tetragonal Ti₂NbRh (P4/mmm) | r2SCAN | interband ε2 (0.5 eV) 82 | interband ε2 (0.75 eV) 65 | interband ε2 (1 eV) 61 | interband ε2 (1.25 eV) 42 | interband ε2 (1.5 eV) 29 | interband ε2 (2 eV) 21
monoclinic Y₂Mo₂Ge₂C (C2/m) | r2SCAN | elastic constant (C11) 262 GPa | elastic constant (C12) 124 GPa | elastic constant (C13) 65.6 GPa | elastic constant (C22) 193 GPa | elastic constant (C23) 90.5 GPa | elastic constant (C33) 230 GPa
monoclinic La₂NICl₂ (C2/m) | r2SCAN+rVV10 | electrons per atom (filled shells, La 5d) 1.6 | band centre from the valence band top (filled shells, La 5d) -2.30 eV | electrons per atom (filled shells, La 4f) 0.2 | band centre from the valence band top (filled shells, La 4f) -1.27 eV | electrons per atom (filled shells, N 2p) 3.9 | band centre from the valence band top (filled shells, N 2p) -0.79 eV
tetragonal HfGeO₄ (hafnium germanate) (I4₁/a) | DD-r2SCANH with spin-orbit coupling | calculated band gap 7.23 eV
orthorhombic KHg₂ (Imma) | r2SCAN | mean Bader basin volume (K) 22.6 Å³ | mean Bader basin volume (Hg) 36.3 Å³
CaH4C4O6 (C2221) | r2SCAN | gap slope with pressure -8.4 meV/GPa | calculated gap slope with log volume 0.44 eV | calculated least direct gap slope with log volume 0.11 eV | hydrostatic bulk modulus 52.5 GPa
cubic AcUN₃ (Pm-3m) | r2SCAN | electrons per atom (filled shells, U 5f) 2.7 | band centre from the valence band top (filled shells, U 5f) -2.03 eV | electrons per atom (filled shells, N 2p) 3.7 | band centre from the valence band top (filled shells, N 2p) -2.52 eV
orthorhombic La₂Ir₂In (Immm) | r2SCAN | resistivity times mean free path along worst axis 27.1 ×10⁻¹⁶ Ω m²
tetragonal Ba₃Gd₂O₅Br₂ (I4/mmm) | r2SCAN | electron mass (in the ab plane) 0.56 m_e | electron mass (along c) 2.0 m_e
orthorhombic LaZn₂GaAl (Imm2), (011) facet, terminated by half a layer of La, with Zn beneath and, on the other side, terminated by half a layer of La, with Al beneath | r2SCAN | mean surface energy 1.36 J/m² | mean tensile surface stress averaged over directions 0.9 N/m
PbZrO3/PbHfO3 on PbZrO3(001) | a dielectric-dependent hybrid with spin–orbit coupling (remark: this method failed a lab check: barrier for electrons) | electron barrier from the first layer into the second -0.149 eV
monoclinic La₂CoHfO₆ (P2₁/c), evaluated at temperature T = 300 K | r2SCAN+U | lattice thermal conductivity within one 100 nm grain (a) 2.8 W/(m K) | lattice thermal conductivity within one 100 nm grain (b) 2.3 W/(m K) | lattice thermal conductivity within one 100 nm grain (c) 2.7 W/(m K)
monoclinic BaAlNbO₅ (C2/c), Hᵢ | r2SCAN with HSE06 band edges | emission width at 300 K (hole capture at charge 0) 0.71 eV
orthorhombic BaAgScS₃ (Cmcm) | r2SCAN | volume 22.9 Å³/atom
orthorhombic V₂O₅ (divanadium pentoxide) (Pnma), F_O, on the 4c site with fractional coordinates (0.29, 0.25, 0.88) | r2SCAN+rVV10 with HSE06 band edges | emission width at 300 K (hole capture at charge 0) 0.43 eV
hexagonal Ti₂Mn₃Ge (P6₃/mmc), (21-30) facet | r2SCAN | work function 3.87 eV
PbBiF7 (P21) | r2SCAN | volume 16.4 Å³/atom
Bi4Mg(P2O7)4 (P1) | r2SCAN | nearest neighbours (P–O) 1.50 Å | nearest neighbours (Mg–O) 1.93 Å | nearest neighbours (Bi–O) 2.13 Å
MgO (magnesium monoxide) | PET-OMat (a learned potential that was trained on PBE), at its own relaxed structure and not DFT's | volume 9.6 Å³/atom; vs observed: volume 9.34 Å³/atom (diffraction)
monoclinic YPdSi₃ (P2/m) | r2SCAN | reflectance (450 nm) 49 % | reflectance (550 nm) 49 % | reflectance (633 nm) 50 % | reflectance (650 nm) 50 %
orthorhombic Pd₃Bi₂ (Ibam) | r2SCAN | reflectance (450 nm) 58 % | reflectance (550 nm) 59 % | reflectance (633 nm) 62 % | reflectance (650 nm) 63 %
orthorhombic perovskite neodymium cobalt oxide, evaluated at temperature T = 600 K | r2SCAN+U | cubic forces at classical thermal displacements percent of harmonic 21 | four phonon percent of heat carrying phonons scattering 13 | tunnelling percent of conductivity 17
tetragonal Fe₂BeSi (I4/mmm) | r2SCAN | nearest neighbours (Fe–Be) 2.35 Å | nearest neighbours (Fe–Si) 2.35 Å
Sr2InGa4Al3 (P-4m2) | r2SCAN | unscreened plasma energy of free electrons 4.62 eV | least unscreened plasma energy over polarisations 2.43 eV | lowest plasmon 12.61 eV | sunlight absorbed by an opaque piece 39 % | daylight through a 10 nm film 15 % | width of hyperbolic range 0.42 eV
orthorhombic Sr₂AgTe₃ (Cmcm) | r2SCAN+rVV10 | plasma frequency 1.84 eV | rms Fermi velocity 2.59 ×10⁵ m/s | resistivity times mean free path 39.5 ×10⁻¹⁶ Ω m² | lowest plasma frequency 1.34 eV | highest plasma frequency 2.19 eV | resistivity times mean free path along best axis 29.4 ×10⁻¹⁶ Ω m²
trigonal Al₂WSiON₄ (P3m1) | r2SCAN+rVV10 | formation energy -1.56 eV/atom
cubic NbCo₂Cu (Fm-3m) | HSE06 (remark: doubtful: a missing or small moment may come from starting with too little spin, or none) | bulk modulus 228 GPa
tetragonal LaV₄Fe₈ (I4/mmm) | r2SCAN | net magnetic moment 0.84 μB/atom
1T-iridium ditelluride | r2SCAN+rVV10 | field gradient's asymmetry (Te) 0.00
1:2 ordered perovskite barium magnesium tantalum oxide, evaluated at temperature T = 300 K | r2SCAN | median free path (heat carriers) 28 nm | median speed (heat carriers) 2.8 km/s | median lifetime (heat carriers) 11 ps
monoclinic Sc₂IrSi₂ (C2/m) | r2SCAN | colour CIELAB (L*) 73 | colour CIELAB (a*) 1 | colour CIELAB (b*) 0.00 | colour CIELAB (C*) 1
GaN (gallium mononitride), O_N-Nᵢ | HSE06 | net spin moment (charge 0) 0 μB